Computed values

Compound & Symmetry & Case & Method & Enthalpy of formation [eV/atom] & observed \\
\hline
C$_8$H$_2$O$_3$Cl$_2$ & C2/c, #15 & - & r2SCAN+rVV10 & -0.4 & - \\
Fe1 O2 Tl1 & P2$_1$, #4 & - & DFT (r2SCAN) & -1.3 & - \\
CuGeO$_3$ (copper germanate) & Pbam, #55 & - & DFT (r2SCAN) & -1.4 & - \\
Fe8 Mn3 O16 Zn1 & R3m, #160 & - & r2SCAN+U & -1.8 & - \\
Ag1 Ga1 S5 Zn3 & P1, #1 & - & hybrid DFT (HSE06) & -0.8 & - \\
CoAlTeO6 & C2/c & - & r2SCAN+U & -1.7 & - \\
Cd1 Pt10 Sb1 Si2 & I4/mmm, #139 & - & r2SCAN+rVV10+SOC & -0.4 & - \\
Co1 Er2 Ga8 & P4/mmm, #123 & - & DFT (r2SCAN) & -0.5 & - \\
Ga1 Pt2 Ti3 & P4/mmm, #123 & - & DFT-LDA & -0.8 & - \\
Cu4 Sc5 Zn1 & P4/mmm, #123 & - & DFT (r2SCAN) & -0.3 & - \\
Zr2RhIr & Cmcm & - & DFT (r2SCAN) & -0.9 & - \\
Ag1 Br6 Nb1 & R$\bar{3}$, #148 & - & r2SCAN+rVV10 & -0.8 & - \\
Ir4 Sn4 Y3 & Immm, #71 & - & DFT (r2SCAN) & -0.6 & - \\
CdPb3Se4 & Pm-3m & - & DFT (r2SCAN) & -0.6 & - \\
RbTh2Se6 & Immm & - & r2SCAN+rVV10 & -1.7 & - \\
CeCr4Al8 & I4/mmm & - & DFT (r2SCAN) & -0.3 & - \\
C1 Nb1 Ti1 & P$\bar{3}$m1, #164 & superlattice, 2/2 stacking & DFT (r2SCAN) & -0.7 & - \\
C$_{19}$H$_{16}$ClNO$_3$ & P2$_1$, #4 & - & r2SCAN+rVV10 & -0.1 & - \\
SrCu2Zn & R-3m & - & DFT (r2SCAN) & -0.2 & - \\
beta-gallia & - & - & DFT (r2SCAN) & -2.1 & formation enthalpy -1089.1 kJ/mol (monoclinic, 298 K) \\
N5 Pm4 Sm1 & I4, #79 & - & DFT (r2SCAN) & -1.7 & - \\
Ba1 O5 Sr4 & C2/m, #12 & - & DFT (r2SCAN) & -2.9 & - \\
C6 F1 Sr1 & P$\bar{6}$m2, #187 & - & DFT (r2SCAN) & -0.8 & - \\
CaNb$_2$O$_6$ (calcium metaniobate) & P2$_1$/c, #14 & - & DFT (r2SCAN) & -3.1 & CaNb2O6 (Pbcn): formation enthalpy -2664 kJ/mol (powder, 298.15 K) \\
Al2 Au2 Sc1 & P4/nmm, #129 & - & DFT (r2SCAN) & -0.6 & - \\
Ag2 Hg2 S4 Ti1 & I$\bar{4}$2m, #121 & - & DFT (PBEsol) & -0.3 & - \\
As1 Se2 Y3 & Immm, #71 & - & DFT (r2SCAN) & -2.0 & - \\
CuZnF4 & C2/c & - & DFT (r2SCAN) & -2.2 & - \\
Ca3Th2UN6 & C2/m & - & DFT (r2SCAN) & -1.6 & - \\
Ge6 Ir7 Y4 & Im$\bar{3}$m, #229 & - & DFT (r2SCAN) & -0.9 & - \\
Pt3 Se10 Sn1 Zr1 & P3m1, #156 & - & rVV10 & -0.5 & - \\
Au1 Cs3 K2 Sb2 & R$\bar{3}$m, #166 & - & hybrid DFT (HSE06) & -0.5 & - \\